First-principles data

crystal & space group & case & functional & remark & result & measured \\
\hline
Tl3VO4 & Imm2 & free holes & HSE06+SOC & - & maximum PF/τ at 300 K with a Seebeck coefficient of at least 100 μV/K in magnitude 11 ×10¹⁰ W/(m K² s) & - \\
WRh2Ir & Cmcm & - & r²SCAN & - & shortest Rh–Rh bond length 2.68 Å; nearest-neighbour bond length d(W–Ir) 2.68 Å & - \\
V5Mo4Zn & P4/mmm & - & r²SCAN & - & bare plasma frequency ω_pl 4.58 eV; root mean square (RMS) electron velocity on the Fermi surface 4.09 ×10⁵ m/s; bulk resistivity × electron mean free path 10.8 ×10⁻¹⁶ Ω m²; min. plasma freq. 2.76 eV; ħω_p (max) 5.26 eV; figure of merit ρλ along the optimal transport axis 8.34 ×10⁻¹⁶ Ω m² & - \\
K3USi2O8 & P-3m1 & - & r2SCAN+U & - & E_hull 48 meV per atom; mass density 4.02 g/cm3 & - \\
NiCr2O4 & Ima2 & neutral V_O, site 8c at 0.03 0.74 1.0, O-rich & r2SCAN+U & - & change in total magnetization 0.0 μB & - \\
MgAu5Al & P4/mmm & Al 2p XPS peak, reference: aluminium, in space group 225 & r²SCAN & - & core-level binding energy referenced to the Fermi level 72.91 eV; chemical shift of the core level 0.21 eV; initial-state contribution to the binding energy shift -0.07 eV; screening contribution to ΔE_B 0.28 eV & - \\
Sr5Sb3F & I4/mcm & - & HSE06+SOC & - & relaxation-time-normalized electrical conductivity of the undoped crystal at 600 K 0.00036 ×10¹⁸ per Ω m s; relaxation-time-normalized electrical conductivity of the undoped crystal at 900 K 0.016 ×10¹⁸ per Ω m s & - \\
LaNiCu & P-6m2 & - & r²SCAN & metallic, and in good metals electrons carry most of the heat & B/G 5.60; v_l 3.73 km/s; S-wave velocity V_S 1.42 km/s; average speed of sound 1.61 km/s; θ_D 177 K; minimum lattice contribution to the thermal conductivity 0.50 W/(m·K) & - \\
Ca4Al2Si2O11(100) surface & C2 & half a plane of O termination above Ca, from the bulk band edges & HSE & - & E_vac − E_VBM 7.80 eV & - \\
TlSO2F & P21/m & - & SevenNet-0 (machine-learned potential) & - & formation energy per atom -1.41 eV/atom & - \\
amorphous Ge32Te50S18 & - & - & r2SCAN with HSE06's shift & a learned potential made the glass & index of refraction at 1550 nm 3.770 & - \\
La2Pd4AgAs3 & P-4m2 & - & r²SCAN & - & ε_2^inter(3 eV) 12; ε_2^inter(5 eV) 7.8 & - \\
VOBr2 & Immm & - & HISS & - & theoretical band gap E_g 1.57 eV & - \\
NaAgLiSb & P63mc & -0.5% biaxial strain in the (0001) plane & HSE & - & theoretical lowest direct band-gap energy E_dir 0.345 eV; strain energy E_s 0.343 meV per atom; average of the two in-plane principal stresses (tension taken as positive) -0.458 GPa & - \\
Pu4BiPb3 & Pm-3m & - & HSE & not the ground state & magnetic moment 2.72 μB/atom & - \\
CoTl/HfO2 gate stack & - & - & r²SCAN & a learned potential made the glass; this method failed a lab check: effective work function on HfO₂ & effective work function of the metal on the dielectric 3.946 eV & - \\
TiVRhGa & F-43m & - & r²SCAN & - & Curie point T_c 618 K; mean-field transition temperature T_MF 800 K; Curie–Weiss θ 759 K; spin stiffness D 452 meV Å²; exchange stiffness 9.4 pJ/m & - \\
Y2CoSnO6 & P21/c & - & r2SCAN+U+rVV10 & - & volume per atom 11.9 Å³/atom & - \\
Ge6H14O5 & C2 & at 3 GPa & HISS & doubtful & hole effective mass m_h* harmonically averaged over directions 1.394 m₀ & - \\
SrLa2Ir & R-3m & - & r²SCAN & - & bare plasma frequency ω_pl 2.83 eV; root mean square (RMS) electron velocity on the Fermi surface 4.00 ×10⁵ m/s; bulk resistivity × electron mean free path 26.6 ×10⁻¹⁶ Ω m²; min. plasma freq. 2.74 eV; ħω_p (max) 2.99 eV; figure of merit ρλ along the optimal transport axis 23.5 ×10⁻¹⁶ Ω m² & - \\
NaIrIn3 & Cmmm & - & r²SCAN & - & colour parameter L* 79; CIELAB a* -1; CIE 1976 b* coordinate 1; C* (CIELAB color) 1 & - \\
TbMnSi & Pnma & - & r²SCAN & 4f moments left out & maximum local magnetic moment 3.65 μB; μ_0M_s 0.00 T; magnitude of the spin polarisation P at the Fermi energy 0.00 %; magnetic energy difference ΔE = E_other − E_FM (lowest-energy other order) -143 meV per magnetic atom & ordered moment 8.63 μB (for Tb, at 2 K, by neutron diffraction, on a powder) \\
Ti2GeC MAX phase & P63/mmc & - & PBE+D3 & - & elastic modulus C33 317 GPa; elastic modulus C44 134 GPa; elastic modulus C66 114 GPa & - \\
Ca2Cu(Te2O4F2)(TeO3)2 & P-1 & - & r2SCAN+U & - & magnetic moment 0.00 μB/atom & - \\
Ag2CdZn3Ga2S8 & P1 & -3% uniaxial strain along [010] & SevenNet-0 (machine-learned potential) & - & volume per atom 21.7 Å³/atom & - \\
ordered ZrSe1.2Te0.8 & P-3m1 & +1% biaxial strain in the (0001) plane & rVV10 & - & density of states within about 0.4 eV of the Fermi energy 0.304 states/eV per atom; strain energy E_s 1.752 meV per atom; average of the two in-plane principal stresses (tension taken as positive) 0.919 GPa & - \\
BaYAgSe3 & Cmcm & Ag_Ba & HSE & - & charge-state transition level (1−/0) referenced to the VBM 0.03 eV; charge-state transition level (1−/0) under the CBM 2.04 eV & - \\
TlPbCo2Cl8 & R-3 & - & r²SCAN & - & Curie point T_c 58 K; mean-field transition temperature T_MF 73 K; Curie–Weiss θ 73 K; spin-wave bandwidth 15 meV & - \\
SrCa2SbN & P4/mmm & electrons & HSE06+SOC & - & maximum power factor per unit relaxation time (PF/τ) at 300 K 5.3 ×10¹⁰ W/(m K² s); maximum power factor per unit relaxation time (PF/τ) at 600 K 14 ×10¹⁰ W/(m K² s); maximum power factor per unit relaxation time (PF/τ) at 900 K 25 ×10¹⁰ W/(m K² s) & - \\
GaAl3O6 & Ia-3 & neutral O vacancy, O-rich & r²SCAN & - & E_f 6.26 eV & - \\
CrNbO4 & C2/m & - & r2SCAN+U & without LO-TO splitting & maximum zone-center phonon frequency (no LO-TO splitting) 895 cm^-1 & - \\
Sb3Te2S8 & C2/m & - & r2SCAN+rVV10 & - & optical reflectivity R at 450 nm 42 %; optical reflectivity R at 550 nm 41 %; optical reflectivity R at 633 nm 43 %; optical reflectivity R at 650 nm 44 % & - \\